{"formula": "rock-salt BrCs", "sg": "Fm-3m", "xc": "r²SCAN", "V/N [Å3/atom]": 49.1}
{"formula": "wurtzite BP", "sg": "P63mc", "xc": "PET-OMat-S+D3(BJ) (machine-learned potential)", "V/N [Å3/atom]": 11.4, "measured": "BP (F-43m): volume = 11.77 Å³/atom (diffraction)"}
{"formula": "C54 Si2Ti", "sg": "Fddd", "case": "+1.5% [010] uniaxial strain", "xc": "GGA-PBEsol", "V/N [Å3/atom]": 14.0, "measured": "unstrained Si2Ti (Fddd): volume = 14.14 Å³/atom (diffraction)"}
{"formula": "chalcopyrite GaLiTe2", "xc": "DFT-LDA", "V/N [Å3/atom]": 28.2}
{"formula": "cassiterite (O2Sn)", "case": "-1.5% biaxial strain parallel to (001)", "xc": "MACE-MPA-0 (machine-learned potential)", "V/N [Å3/atom]": 12.3, "measured": "unstrained O2Sn (P42/mnm): volume = 11.92 Å³/atom (diffraction)"}
{"formula": "AgCo2Ta", "sg": "P4/mmm", "xc": "GGA-PBEsol", "V/N [Å3/atom]": 13.1}
{"formula": "Bi2CaCeO6", "sg": "Pm", "xc": "r²SCAN", "V/N [Å3/atom]": 16.9}
{"formula": "SrZn2P2", "sg": "P-3m1", "xc": "r²SCAN", "V/N [Å3/atom]": 20.5}
{"formula": "ClCsO3", "sg": "R3m", "xc": "WC", "V/N [Å3/atom]": 18.8, "measured": "volume = 19.67 Å³/atom (298 K, diffraction)"}
{"formula": "KTiNbO5", "sg": "Pnma", "xc": "r²SCAN", "V/N [Å3/atom]": 14.1}
{"formula": "rock-salt OZn", "xc": "revTPSS", "V/N [Å3/atom]": 9.8, "measured": "OZn (P63mc): volume = 11.90 Å³/atom (293 K, diffraction)"}
{"formula": "Co7Zn", "sg": "Im-3m", "xc": "r²SCAN", "V/N [Å3/atom]": 11.2}
{"formula": "S2SeY2", "sg": "Fddd", "xc": "r²SCAN", "V/N [Å3/atom]": 27.1}
{"formula": "CrInSe2", "sg": "P63/mmc", "xc": "r²SCAN", "V/N [Å3/atom]": 22.7}
{"formula": "NbPt3", "sg": "Pmmn", "xc": "r²SCAN", "V/N [Å3/atom]": 15.6, "measured": "NbPt3 (P21/m): volume = 15.35 Å³/atom (diffraction)"}
{"formula": "BeBr2", "sg": "P3m1", "xc": "rev-vdW-DF2", "V/N [Å3/atom]": 23.9, "measured": "BeBr2 (Ibam): volume = 26.77 Å³/atom (diffraction)"}
{"formula": "B4BeNi4", "sg": "C2/m", "xc": "r²SCAN", "V/N [Å3/atom]": 7.8}
{"formula": "Er4Mg3Mo", "sg": "I4/mmm", "xc": "r²SCAN", "V/N [Å3/atom]": 24.9}
{"formula": "Be3Co2", "sg": "P-3m1", "case": "NSP calculation", "xc": "r²SCAN", "V/N [Å3/atom]": 9.8}
{"formula": "B2 W0.5Mo0.5", "xc": "GGA-PBE", "V/N [Å3/atom]": 15.9}
{"formula": "BiSiTe3", "sg": "R-3", "xc": "r²SCAN+D4", "V/N [Å3/atom]": 34.0}
{"formula": "N4Zr3", "sg": "Pnma", "xc": "r²SCAN", "V/N [Å3/atom]": 11.8, "measured": "N4Zr3 (I-43d): volume = 10.94 Å³/atom (diffraction)"}
{"formula": "AuCuInSn", "sg": "P3m1", "xc": "GGA-PBEsol", "V/N [Å3/atom]": 20.0}
{"formula": "GeMoTi", "sg": "P4/nmm", "xc": "r²SCAN", "V/N [Å3/atom]": 16.0}